Calculated properties

crystal	space group	method	result	experiment
orthorhombic F4 Pt1	No. 64	r2SCAN+rVV10	bulk modulus B0 55 GPa	-
tetragonal N1 Zr1	No. 129	r2SCAN	calculated density 7.65 g/cm³; cohesive energy per atom 6.26 eV/atom; DOS(EF) 0.50 per eV per atom	N1 Zr1 (NaCl type, Fm-3m): cohesive energy 7.48 eV per atom; N1 Zr1 (phase not stated): density 7.09 g/cm³ (cubic)
monoclinic Ga1 Nb1 Te2 Ti4	No. 12	r2SCAN	calculated density 7.19 g/cm³; cohesive energy per atom 4.61 eV/atom; DOS(EF) 0.87 per eV per atom	-
tetragonal Cu1 In1 O2	No. 122	AM05	volume per atom 14.0 Å3/atom	Cu1 In1 O2 (R-3m): volume 13.60 Å³/atom (diffraction)